hexagonal K3Sb by DFT-r2SCAN => volume 43.0 A^3/atom [experimental value: volume 42.02 Å³/atom (diffraction)]
wurtzite AlN (P63mc), +1% biaxial strain in the (10-10) plane by PBE+D4 => volume 10.5 A^3/atom [experimental value: unstrained AlN (P63mc): volume 10.43 Å³/atom (diffraction)]
Ag2Bi6Te5S5 (Pm) by DFT-PBE => volume 30.1 A^3/atom
trigonal Sr4Ni4Ge (P3m1) by DFT-r2SCAN => volume 27.8 A^3/atom